DFT results

tetragonal Cu2ZnO4 (I41/amd) by r²SCAN+D4 => mean atomic volume 11 Å³ per atom
F-43m ZnSe(110) on R32 Ga7Te10(01-12) by r²SCAN+rVV10 with HSE06 band edges => valence band offset of ZnSe with respect to Ga7Te10 -1.06 eV, conduction band offset of ZnSe with respect to Ga7Te10 -0.21 eV
Pd2AuBr6 (C2/m) by HSE06 => computed minimum direct band gap 1.15 eV, computed electronic band gap E_g with SOC included 1.02 eV
tetragonal ZrP2S6 (P42/m) by r²SCAN + spin-orbit coupling => Seebeck coefficient at zero doping and 900 K with 1/τ(E) ∝ DOS(E) -620 μV K⁻¹
LiZnInCl6 (P-31c) by r2SCAN => V_zz(Cl) -12.0 ×10²¹ V/m², asymmetry parameter of the electric field gradient at Cl 0.48, Cl quadrupolar coupling magnitude 23.7 MHz, position of the highest-frequency peak in the chlorine NQR spectrum 12.3 MHz
amorphous Si56Mg44 oxynitride with 28% N by a learned potential => density (d) 2.742 g/cm^3, number of atoms per unit volume 82.256 atoms/nm³, mean cationic coordination number 4.325
stannite-type Cu2ZnSnS4, +0.75% uniaxial strain along [110] by LDA => mean atomic volume 19 Å³ per atom [experiment: unstrained Cu2ZnSnS4 (I-4): volume 20.02 Å³/atom (293 K, diffraction)]
monoclinic C4H10O6Zn (C2/c) by r²SCAN+rVV10 => electron effective mass along the b axis 2.5 mₑ, electron effective mass along a direction 9° from [10−1] 9.0 mₑ, electron effective mass along [101] 13 mₑ